Simulation summary

Formula, Space group, System, Method, Remark, Result, lab value
In4Sn3O12, P1, "zirconium dopant on an indium site (Zr(In)), site 1a at 0 0 0, in the growth that favours it most", r2SCAN with HSE06 band edges, "further charges may be stable; Its formation energy is below zero at every Fermi level, so either the crystal takes up this defect in bulk, or a competing phase that would limit it isn't listed", charge-state +1 formation energy (E_F at the VB maximum) -3.21 eV; charge-state 0 formation energy (E_F at the VB maximum) -0.47 eV, -
HfTi2N3, C2/c, -, r2SCAN meta-GGA, -, magnetic moment 0.00 μB/atom, -
Pnnm CaCl2(010) on Pmn21 Cu2CdSiS4(110), -, -, r2SCAN+rVV10, -, separation work 0.261 J/m2; d_min (film–substrate) 2.64 Å; interface dipole 0.531 eV, -
Y2RuO6, P2_1/c, -, r2SCAN meta-GGA, -, yttrium electric field gradient (V_zz) -6.63 ×10²¹ V/m²; (V_xx − V_yy)/V_zz at the Y site 0.66; ruthenium electric field gradient (V_zz) -7.90 ×10²¹ V/m²; (V_xx − V_yy)/V_zz at the Ru site 0.67; Ru NQCC (absolute value) 87.9 MHz; highest nuclear quadrupole resonance frequency of ruthenium 24.6 MHz, -
Cr2TiO5(10-1), C2/c, -, r2SCAN+U, -, surface formation energy 1.29 J/m2, -
K2BaMo2O8, R-3m, -, r2SCAN meta-GGA, -, convex hull distance ΔE_hull 0.0 meV per atom; E_coh per atom 5.41 eV atom⁻¹; crystallographic density D_x 4.00 g cm⁻³, -
K2CuPu3O12, P-1, -, r2SCAN+U, -, number of electrons in occupied 5f states per Pu atom 4.8; barycentre of the filled part of the Pu 5f band referenced to the valence band edge E_v -2.32 eV; number of electrons in occupied 2p states per O atom 4.5; barycentre of the filled part of the O 2p band referenced to the valence band edge E_v -2.87 eV, -
Na3Cr2ZrS6, C2/m, -, r2SCAN meta-GGA, -, volume per atom 19.0 Å³ per atom, -
Pt (100)/PbS (100) stack, -, -, r2SCAN+rVV10, -, d_min (film–substrate) 2.29 Å; interface dipole 1.83 eV, -
ZrNiAl, Pnma, -, r2SCAN meta-GGA, -, "unscreened free-carrier plasma energy ħω_p 3.48 eV; minimum principal-axis bare plasma energy ħω_p,min 2.75 eV; lowest volume plasmon energy E_p 16.31 eV; plasmonic figure of merit −ε′/ε″ at 633 nm 0.12; solar absorptance at zero transmittance 42 %; visible light transmittance of a 10 nm film 29 %", -
Cs3NpO2Cl4, C2/c, -, r2SCAN+rVV10, -, G 7.9 GPa; Young's modulus E 20.8 GPa; ν 0.32; crystallographic density D_x 4.29 g cm⁻³; B 18.7 GPa; Ranganathan–Ostoja-Starzewski anisotropy index 1.2, -
"amorphous Fe–Ti–B (61 at.% Fe, 10 at.% Ti and 29 at.% B)", -, -, r2SCAN meta-GGA, a learned potential made the glass; this method failed its lab check, κ_lat at T = 300 K 0.84 W/m·K, -
Ca3Rh9Sn3Si2, P-62m, -, r2SCAN meta-GGA, -, absorption cross section per unit volume of a small sphere in water from 400 to 700 nm 18 μm²/μm³; absorption cross section per unit volume of a small sphere in water from 700 to 1350 nm 5.1 μm²/μm³, -
NiAg8, I4/mmm, -, SCAN, doubtful: it includes the strain energy of another functional's geometry, formation energy 0.10 eV atom⁻¹, -
CsAgSb2Cl8, P-1, -, r2SCAN+rVV10, -, Sb–Cl nearest-neighbor distance 2.37 Å; Ag–Cl nearest-neighbor distance 2.43 Å; Cs–Cl nearest-neighbor distance 3.55 Å, -
Mn2Co4SiAs, P4/mmm, "double counting: fixed, kelvin: 600", r2SCAN+DMFT at 600 K with a fixed double counting, -, "smaller of the magnetic-ion shares of the valence and conduction band edge states in DMFT, taken as 0 when no gap exists or a wide band sets it 0.00 %", -
NbCuSiSb, P4/nmm, -, r2SCAN+rVV10, -, crystallographic density D_x 7.69 g cm⁻³; formation energy ΔE_cp relative to the most competing phases 56 meV per atom; E_coh per atom 4.98 eV atom⁻¹; electronic DOS g(E_F) 0.22 per eV per atom, -
Co2AgAl2, C2/m, -, DFT-LDA, -, magnetic moment 0.42 μB/atom, -
MnP-type nickel monosilicide, Pnma, -, BLYP, -, formation energy -0.31 eV atom⁻¹, formation enthalpy = -86.3 kJ/mol
trigonal GST147, -, -, HSE06 with spin–orbit coupling, -, 600 K thermoelectric power (TEP) without doping 50 uV/K; 900 K thermoelectric power (TEP) without doping 59 uV/K, -
Y5InN6, P2/m, +1.6% biaxial strain in the (010) plane, PET-OMat-S (machine-learned potential), -, volume per atom 14.8 Å³ per atom, -
δ-aluminium oxide hydroxide, Pmn2_1, -, vdW-DF-cx, -, stiffness matrix element C33 363 GPa; stiffness matrix element C44 177 GPa; stiffness matrix element C66 129 GPa, -
Ni2P2O7 (dinickel diphosphate), Fdd2, -, r2SCAN+U, -, magnetic moment 0.00 μB/atom, -
CuZr, Cm, -, PET-MAD-S 1.6 (machine-learned potential), -, formation energy -0.15 eV atom⁻¹, -
Sr5Ge3 deposited on Si (110), -, -, r2SCAN with HSE06 band edges, -, E_c − E_F at the interface 0.56 eV; E_F − E_v at the interface 0.56 eV, -
Mg6Se5S, C2/m, -, r2SCAN meta-GGA, -, frequency-pressure slope of the highest phonon mode 4.7 cm-1/GPa; Grüneisen parameter γ_i of the highest-wavenumber mode 0.94; lowest Grüneisen parameter among modes from 50 cm-1 upward 0.2; bulk modulus B 68 GPa, -
Pb5Si3, Amm2, -, HSE06 hybrid DFT, -, density of states within about 0.4 eV of the Fermi energy 0.361 states/eV per atom, -
Pt2AlSi3(100), P-4m2, -, r2SCAN meta-GGA, -, surface formation energy 1.33 J/m2, -
K2S2O5, P2_1/m, -, DFT (PBEsol), -, lowest Γ-point phonon frequency excluding acoustic modes (imaginary reported as negative) 46.80 cm-1, -
Rh3Cu, P4/mmm, on the lattice of Ag3Cu, r2SCAN meta-GGA, -, nearest-neighbor distance averaged over all atoms 2.782 Å; Rh-site bond length averaged over the 12 nearest neighbours 2.813 Å, -
NbV3Cr4Al4, P4mm, -, "r2SCAN+DMFT at 600 K with a fixed double counting, paramagnetic", -, "E_g (DMFT, paramagnetic) 0.0 eV; DMFT mass enhancement 1.33; Sommerfeld parameter γ per f.u. in dynamical mean-field theory (DMFT) 24.0 mJ/(mol K²); DMFT local moment μ_loc (instantaneous) 1.97 μ_B; long-time local moment from DMFT 0.30 μ_B", -
CsRhF6, R-3, -, r2SCAN meta-GGA, -, cesium electric field gradient (V_zz) 2.34 ×10²¹ V/m²; (V_xx − V_yy)/V_zz at the Cs site 0.96; Cs NQCC (absolute value) 0.194 MHz; highest nuclear quadrupole resonance frequency of cesium 0.038 MHz; rhodium electric field gradient (V_zz) 24.4 ×10²¹ V/m²; (V_xx − V_yy)/V_zz at the Rh site 0.31, -